Computed values

Crystal  Space group  Case  Method  Remark  Result  observed
Ta2OsB2 (tantalum osmium boride)  P4/mnc, no. 128  -  r²SCAN  -  real dielectric function ε1(633 nm) 6.9; ε″(633 nm) 20  -
V5Cr4Co  P4/mmm  -  r²SCAN  -  small-sphere absorption in water over the 400–700 nm range 7.1 μm²/μm³; small-sphere absorption in water over the 700–1350 nm range 4.8 μm²/μm³  -
MgZn3O4  Cm  -  r²SCAN  -  highest polar LO phonon frequency 632 cm⁻¹  -
SC16 GaAs  -  -  GAM  -  average volume per atom 23.3 Å³/atom  GaAs (F-43m): volume = 22.59 Å³/atom (diffraction)
α-quartz SiO2  P3221  Cd substituting for Si, 1 in 18  r²SCAN  -  a 4.931 Å; lattice parameter c 5.499 Å; average distance from the impurity site to the 4 nearest atoms 2.061 Å; lattice volume change on a per-atom basis 2.453 %  -
NbPt8Ga2 intermetallic  C2/m, no. 12  -  r²SCAN  -  Nb-4d N(EF) per eV per Nb atom 0.73; Pt-5d N(EF) per eV per Pt atom 0.70; Ga-4s N(EF) per eV per Ga atom 0.091; Ga-4p N(EF) per eV per Ga atom 0.26  -
(111)-oriented B2 RuAl surface  Pm-3m, no. 221  half a plane of Ru termination above Al  r²SCAN  -  E_surf 2.88 J/m^2  -
HfNb2  Cmmm  -  PET-MAD-S 1.6 (machine-learned potential)  without LO-TO splitting  highest-frequency Γ mode without LO–TO splitting 184 cm⁻¹  -
AgSn3  Pmmm  (001) surface  r²SCAN  perhaps lowered by a distortion  E_surf 0.31 J/m^2  -
Sc2MnNi3 intermetallic  Cmmm, no. 65  +1.6% uniaxial strain along [001]  PBEsol+DMFT  -  largest long-lived d-shell local moment in the paramagnetic state 3.394 μB; largest instantaneous d-shell moment m_inst 3.565 μB  -
La2O2(O2)  P3121  -  HSE06  -  calculated VBM–CBM gap 5.29 eV  -
Ta2CTe2  P-3m1, no. 164  -  r2SCAN+rVV10  -  Vzz at the Ta nucleus -4.42 ×10²¹ V/m²; asymmetry parameter of the electric field gradient at Ta 0.00; magnitude of the Ta quadrupole coupling constant 339 MHz; highest nuclear quadrupole resonance frequency of tantalum 72.6 MHz; Vzz at the C nucleus -0.06 ×10²¹ V/m²; asymmetry parameter of the electric field gradient at C 0.00  -
KSmP2S7  P2_1/c, no. 14  -  r²SCAN  -  bulk modulus B0 23 GPa  -
VWIr2 intermetallic  Imma, no. 74  -  PBEsol  -  formation energy -0.34 eV per atom  -
SrAg3Ni4O12 (strontium silver nickel oxide)  Im-3, no. 204  -  r2SCAN+U  -  4d-projected electron count per Ag site in the occupied bands 9.0; Ag 4d-band center vs. EF (occupied states) -4.02 eV; 3d-projected electron count per Ni site in the occupied bands 8.0; Ni 3d-band center vs. EF (occupied states) -3.65 eV; 2p-projected electron count per O site in the occupied bands 5.0; O 2p-band center vs. EF (occupied states) -3.01 eV  -
amorphous silicon aluminum oxynitride (Al/(Si+Al) = 0.2, N/(N+O) = 0.48)  -  -  r2SCAN+rVV10  a learned potential made the glass; this method failed its lab check; its conductivities tend to be low  Allen–Feldman thermal conductivity κAF at room temperature 1.18 W m-1 K-1; heat diffusivity at room temperature 0.577 mm²/s  -
UPb3 intermetallic  Pm-3m, no. 221  -  r²SCAN  -  real dielectric function ε1(633 nm) -17; ε″(633 nm) 24  -
InGa3N4(010) [wurtzite (11-20)] covered by NbPd3(001)  -  -  r2SCAN+rVV10  -  shortest interatomic distance across the interface 2.00 Å; interface dipole (ID) 0.598 eV  -
Sr3Mg2Cd2La intermetallic  I4mm, no. 107  -  OFR2  -  N(E) within ~0.4 eV of EF 0.889 states/eV per atom  -
Ra3Sb2S8  P-3m1, no. 164  -  HSE06  -  calculated VBM–CBM gap 2.47 eV  -
Y3Ga5O12 garnet  -  substitutional Mg impurity at the Y site  HSE06  further charges may be stable  charge-state transition level (+/0) referenced to the VBM 0.17 eV; donor ionization energy (+/0) 5.18 eV; acceptor ionization energy (0/-) 0.99 eV; charge-state transition level (0/-) under the CBM 4.36 eV  -
NbNi4P16 (niobium nickel phosphide)  C2/c, no. 15  -  r²SCAN  -  4d-projected electron count per Nb site in the occupied bands 4.5; Nb 4d-band center vs. EF (occupied states) -3.29 eV; 3d-projected electron count per Ni site in the occupied bands 8.7; Ni 3d-band center vs. EF (occupied states) -3.38 eV; 3p-projected electron count per P site in the occupied bands 3.4; P 3p-band center vs. EF (occupied states) -5.01 eV  -
Rb2OsO2F4  C2/m, no. 12  +1.5% shear strain between [010] and [100]  r²SCAN  -  lowest zone-centre optic mode frequency (negative when imaginary) 69.54 cm⁻¹; average ε∞ 2.546; mean long-wavelength refractive index 1.595  -
Ca(001) deposited on ZrO2(−111) (baddeleyite structure)  -  -  r2SCAN+rVV10  this method failed its lab check  work of separation W_sep 1.30 J/m^2; min(W_sep, 2γ_metal) 1.10 J/m^2; contact angle 0 degrees  -
Sr3Ca2Ag intermetallic  P-1, no. 2  -  r²SCAN  -  4d-projected electron count per Ag site in the occupied bands 9.9; Ag 4d-band center vs. EF (occupied states) -4.96 eV  -
NbVSi2As2  P4mm, no. 99  -  r²SCAN  -  magnitude of the V quadrupole coupling constant 5.73 MHz; highest nuclear quadrupole resonance frequency of vanadium 1.23 MHz; Vzz at the Si nucleus -3.63 ×10²¹ V/m²; asymmetry parameter of the electric field gradient at Si 0.05  -
SrRu2Ge3  Cmcm  -  r²SCAN  -  ε2^inter(3 eV) 8.9; ε2^inter(5 eV) 8.9  -
RbTmO2 (rubidium thulium oxide)  R-3m, no. 166  substitutional C impurity at the O site  r2SCAN with HSE06 band edges  further charges may be stable  number of unpaired electrons in the +4 charge state 0.00; number of unpaired electrons in the 0 charge state 2; number of unpaired electrons in the -1 charge state 1; number of unpaired electrons in the -2 charge state 0.00  -
high-temperature monoclinic BiPO4  -  -  r2SCAN+rVV10  -  formation energy -2.14 eV per atom  BiPO4 (monoclinic, P21/c): formation enthalpy = -1173 kJ/mol
amorphous Te0.52Se0.3Sb0.18  -  -  r2SCAN+rVV10  a learned potential made the glass  dens. 5.49 g/cm3  -
film of SrHBr(001) on NaMgAs(001)  -  -  r2SCAN+rVV10 with HSE06 band edges  -  valence band offset (SrHBr relative to NaMgAs) -2.88 eV; conduction band offset (SrHBr relative to NaMgAs) 0.14 eV  -
CoS2  P-3m1  -  r2SCAN+rVV10  -  net spin moment 0.00 μ_B/atom  CoS2 (Pa-3): net moment = 0.31 μB/atom (from the magnetisation, on a single crystal)